Computed values

[r2SCAN] MnCrO₃ (space group No. 60): largest atomic moment = 3.14 μB, magnetisation = 0.00 T, lead of parallel spins over the best other order = -47.9 meV per magnetic atom
[PBEsol+DMFT at 600 K with a fixed double counting, paramagnetic] NiZr₄S₈ (space group No. 12), double counting: fixed, kelvin: 600: paramagnet's gap by DMFT = 0.0 eV, mass enhancement by DMFT = 2.1, electronic heat capacity coefficient γ by DMFT, per formula unit = 15.1 mJ/(mol K²), paramagnet's largest lasting local moment along one axis by DMFT = 0.5 μB, largest instantaneous local moment along one axis by DMFT = 1.06 μB
[r2SCAN] vacancy-ordered double perovskite cesium hexachlorotellurate(IV): energy of formation = -1.52 eV per atom
[PBEsol] AlB2-type ZrB2 (space group P6/mmm): volume = 10.1 Å³ per atom [lab value: volume = 10.18 Å³/atom (diffraction)]
[PBEsol] Pt₅AlP (space group No. 123) (remark: without LO-TO splitting): top optical phonon = 364 cm⁻¹
[PBEsol] NbSi₃C₄ (space group No. 156), (112̄0) face, t_film = 6.3 Å: surface electron affinity = 4.23 eV
[r2SCAN+rVV10] Cs₂CrI₄ (space group No. 2): energy of formation = -1.25 eV per atom
[r2SCAN] Lu₃ScO₆ (space group No. 148): density = 8.27 g/cm³, energy above competing phases = -1 meV/atom, cohesive energy = 7.27 eV/atom
[MACE-MPA-0 (machine-learned potential)] LiAg7 (space group Fm-3m): longitudinal speed of sound in a polycrystal = 3.454 km/s, transverse speed of sound in a polycrystal = 1.673 km/s, elastic Debye temperature = 214.7 K
[r2SCAN] L12 Fe3Ga (space group Pm-3m): volume = 12.1 Å³ per atom [lab value: volume = 12.45 Å³/atom (diffraction)]
[r2SCAN, of the electrons alone, at long wavelengths] KCO₂(NO₃) (space group No. 1): birefringence = 0.179
[r2SCAN+rVV10] BeAl₂SiAs₄ (space group No. 121): density = 3.90 g/cm³, energy above competing phases = 28 meV/atom, cohesive energy = 3.98 eV/atom
[r2SCAN] HfRuSn (space group P-62m): volume = 18.4 Å³ per atom
[r2SCAN+rVV10 with independent particles and HSE06's gap] Sc₄I₃Cl₃ (space group No. 8), gap: HSE06, wavelength: 589, thickness: 500: electronic permittivity by independent particles = 7.47
[PBE] Ba₄NiCoN₄ (space group No. 123): calculated band gap = 0.00 eV
[r2SCAN+rVV10] NbPS (space group No. 71): net moment = 0.00 μB per atom
[r2SCAN] Ti2RhB2 (space group P4/mbm): volume = 11.0 Å³ per atom
[PBEsol] TiWC (space group No. 119): density of states within about 0.2 eV of the Fermi level = 0.557 states/eV per atom, shear modulus (Hill average) = 108.3 GPa, Young's modulus (Hill average) = 281.0 GPa, elastic constant C11 = 507.1 GPa, elastic constant C12 = 134.3 GPa, elastic constant C13 = 136.6 GPa
[r2SCAN] CaGaGe (space group No. 194): resistivity at 300 K = 110.5 μΩ cm
[r2SCAN with independent particles and HSE06's gap] hexagonal Na3P (space group P63/mmc), gap: HSE06, wavelength: 589, thickness: 500: spread of the onset of absorption between polarisations = 0.20 eV, absorption coefficient at 589 nm = 7.09 per μm, limiting solar efficiency of a film 500 nm thick = 30.9 %, electronic permittivity by independent particles = 6.43
[LDA] GeZnTe₂ (space group No. 166): lowest optical phonon at the zone centre (negative if imaginary) = 44.05 cm⁻¹
[PBE] KRhS₂ (space group No. 166): density = 4.21 g/cm³, energy above competing phases = -56 meV/atom, cohesive energy = 3.96 eV/atom
[PBE] Ba2Ag3Ge5 (space group P-4m2): energy of formation = -0.33 eV per atom
[PET-OMat-S (machine-learned potential)] fluorite-type AuGa₂, biaxial ε_∥ = +3%, (001) plane: energy relative to the unstrained cell = 4.793 meV/atom, mean in-plane stress, positive in tension = 1.346 GPa
[r2SCAN+rVV10, for the best-conducting or the mean polarisation] CaPt2Al2 (space group P4/nmm) (remark: above a zero of ε1 at 7.44 eV that is too damped to count): energy of the lowest plasmon for the best-conducting or the mean polarisation = 14.44 eV
[PBE] Mg₃NF₃ (space group No. 221), biaxial ε_∥ = -1.2%, (111) plane: calculated smallest direct gap = 3.574 eV
[HSE06] Ca2YH2F5 (space group P3m1): calculated least direct gap = 3.71 eV
[HSE06] SrP3 (space group C2/m): calculated least direct gap = 0.96 eV, density = 3.37 g/cm³, energy above competing phases = -32 meV/atom
[r2SCAN] Mn6CuBi6 (space group P-62m): density = 9.15 g/cm³, cohesive energy = 2.83 eV/atom, states at Fermi level = 0.41 per eV per atom
[PBE] HfTi₂N₃ (space group No. 164): energy of formation = -1.71 eV per atom
[r2SCAN] U2ReOs (space group Pmm2): energy of formation = 0.01 eV per atom
[r2SCAN+U+rVV10] Mn₃Cl₅ (space group No. 164): calculated band gap = 2.12 eV